Calculated properties

Compound & Symmetry & Case & Method & Remark & Result & experiment \\
\hline
LaAg$_3$F$_{12}$ & Im-3 & - & r2SCAN & - & heat of formation -2.00 eV per atom & - \\
antiperovskite Co$_3$ZnC & - & - & PBE & - & maximum local magnetic moment 0.38 μB; volume magnetization μ$_{0M}$ 0.24 T; magnitude of the spin polarisation P at the Fermi energy 68 %; energy gain of the FM state over the most stable alternative spin configuration 9 meV per magnetic atom & - \\
NaZnNbO$_4$ & P3 & - & r2SCAN & - & volume 11.7 Å³/atom & - \\
Ti2SnB2 & P-6m2 & - & r2SCAN & - & resistivity ρ at 300 K 10.0 micro-ohm cm & - \\
NaBeSb & P6$_3$/mmc & - & HSE06 & - & calculated minimum direct energy gap 2.13 eV & - \\
potassium tin tribromide & R3c & - & r²SCAN+rVV10 & - & maximum thickness-extensional electromechanical coupling k_t² 28.4 %; piezoelectric coefficient e$_{33}$ along the direction of its maximum 1.18 C/m2 & - \\
Ni1 O6 Ru1 Sr2 & #87 & - & r²SCAN+U & - & theoretical density 5.96 g/cm^3; density of states at the Fermi level 0.483 per eV per atom & - \\
LiN3 & R-3m & - & PBEsol & - & average electron effective mass 1.62 m0 & - \\
LaThN$_2$(105) slab & I4$_1$/amd & - & r2SCAN & - & workfunction 2.10 eV & - \\
BaCuSbTe$_3$ & Pmn2$_1$ & - & HSE06 & - & calculated band gap 1.07 eV & - \\
MnFeCoAs & I4$_1$/amd & - & r2SCAN & - & heat of formation -0.17 eV per atom & - \\
RuGe & Pm-3m & - & MACE-MPA-0 (machine-learned potential) & - & G$_{VRH}$ 84.57 GPa; Hill-averaged Young's modulus 228.2 GPa; c$_{11}$ 422.9 GPa; c$_{12}$ 167.4 GPa; c$_{44}$ 63.78 GPa; ν (Hill average) 0.349 & - \\
Cs$_7$SbTe & F-43m & - & r²SCAN+rVV10 & - & heat of formation -0.47 eV per atom & - \\
UCo$_2$Ga$_2$ & I4/mmm & - & r2SCAN & - & theoretical density 10.18 g/cm^3; energy of cohesion 4.33 eV per atom; density of states at the Fermi level 0.925 per eV per atom & - \\
Na6PbO5 & I4mm & - & r2SCAN & - & volume 13.7 Å³/atom & volume = 13.72 Å³/atom (diffraction) \\
Ti$_2$ReB$_2$ & P4/mbm & - & r2SCAN & - & theoretical density 9.06 g/cm^3; decomposition energy ΔE$_d$ (compound minus competing phases) -64 meV per atom; energy of cohesion 6.76 eV per atom; density of states at the Fermi level 0.21 per eV per atom & - \\
CsCl-type ruthenium monoaluminide & - & - & phonons alone in PBEsol, at 300 K & - & 300 K mean free path of conduction electrons 8.9 nm & - \\
nickelic hydroxide & C2 & - & r²SCAN+U+rVV10 & - & theoretical density 3.56 g/cm^3; decomposition energy ΔE$_d$ (compound minus competing phases) 46 meV per atom & - \\
AgMn$_2$FeTe$_4$ & P222$_1$ & - & r2SCAN & - & heat of formation -0.33 eV per atom & - \\
CdPbSe2 & P-4m2 & - & PET-OMAD-S (machine-learned potential) & doubtful: the cell is unstable against strain in DFT & c$_{11}$ 54.33 GPa; c$_{12}$ 36.54 GPa; c$_{13}$ 42.27 GPa; c$_{33}$ 53.89 GPa; c$_{44}$ -14.47 GPa & - \\
GaAs, doped with 10^18.8 cm⁻³ Zn, grown at 900 °C with anion share 0 & - & - & VASP (PBEsol) & - & log₁₀ of the hole density in cm⁻³ 18.80; acceptor binding energy 0.0212 eV; log10 of the number of compensating elementary charges per cm³ 13.41; solute supersaturation Δμ -0.618 eV & - \\
diamond cubic Si & Fd-3m & - & revPBE & - & calculated largest E$_g$ near the Fermi energy 0.686 eV; calculated ε(lowest unoccupied) − ε(highest occupied) 0.686 eV & band gap = 1.1 eV (bulk) \\
RbLuTe$_2$ & R-3m & - & PBEsol & - & lowest Γ-point phonon frequency excluding acoustic modes (imaginary reported as negative) 62.73 cm^-1; ⟨ε$_∞$⟩ 6.944; mean phonon thermal conductivity κ$_{ph}$ at a temperature of 300 K 2.163 W m-1 K-1; κ$_L$ perpendicular to c at 300 K 2.428 W m-1 K-1; c-axis phonon thermal conductivity κ$_{ph}$ at T = 300 K 1.632 W m-1 K-1; average κ$_L$ at 300 K (isotopically pure) 2.183 W m-1 K-1 & - \\
V$_2$FePt$_3$ & P4/nmm & - & r2SCAN & - & theoretical density 14.52 g/cm^3; decomposition energy ΔE$_d$ (compound minus competing phases) 17 meV per atom; energy of cohesion 5.75 eV per atom; density of states at the Fermi level 0.70 per eV per atom & - \\
rock-salt gallium mononitride(001) slab & Fm-3m & 8.5 Å film & revPBE+D3(BJ) & - & surface electron affinity (EA) 4.24 eV & GaN (P63mc): surface electron affinity = 4.1 eV \\
hexagonal rhenium diboride & - & -1% uniaxial strain along [0001] & r2SCAN & - & resistivity ρ at 300 K 5.8 micro-ohm cm & - \\
SrZn$_2$As$_2$ & P-3m1 & temperature: 300, grain: 50 & Boltzmann equation in PET-MAD (on a structure that the potential relaxed and DFT didn't) & - & phonon mean free path at 50% cumulative lattice thermal conductivity at 300 K (BTE, machine-learning potential) 45.2 nm; mean LTC in 50 nm grains at 300 K from Boltzmann transport calculations using a machine-learned force field 2.6 W m-1 K-1 & - \\
Y$_4$O$_4$TeSe & P4/mmm & temperature: 300 & PET-OMat, anharmonic (SCPH), on a structure that the potential relaxed and DFT didn't & - & minimum static SCPH frequency in the supercell at 300 K with a machine-learning interatomic potential -19 cm^-1; static frequency of the softest cell-doubling mode at 300 K (SCPH, machine-learned potential) -19 cm^-1; SCPH anharmonicity score at 300 K computed with a machine-learned interatomic potential 0.29 & - \\
hcp rhenium & - & at 4 GPa & PBEsol & - & unit cell dimension a 2.742 Å; length of lattice vector c 4.430 Å; theoretical density 21.45 g/cm^3; mean nearest-neighbour (NN) spacing 2.722 Å; minimum first-shell distance around Re 2.722 Å; longest Re bond length in the first coordination shell 2.742 Å & Re (P63/mmc) at ambient pressure: density = 21.02 g/cm³ (at STP); Re (hcp, P63/mmc) at ambient pressure: a = 2.761, c = 4.457 Å (300 K) \\
NbSbO$_4$ & Cc & - & r²SCAN+rVV10 & - & decomposition energy ΔE$_d$ (compound minus competing phases) 7 meV per atom & - \\
ordered Sn$_{0.125}$Si$_{0.875}$ & P-4m2 & - & PBEsol & - & theoretical density 3.029 g/cm^3; mean nearest-neighbour (NN) spacing 2.391 Å; unit cell dimension a 3.932 Å; length of lattice vector c 11.18 Å; mean bond length between the Sn site and its 4 nearest neighbours 2.539 Å & - \\
Y2SeS & P4/mmm & - & PBE & doubtful: it includes the strain energy of another functional's geometry & mixing energy relative to YS and YSe in the Fm-3m structure 24.30 meV per atom & - \\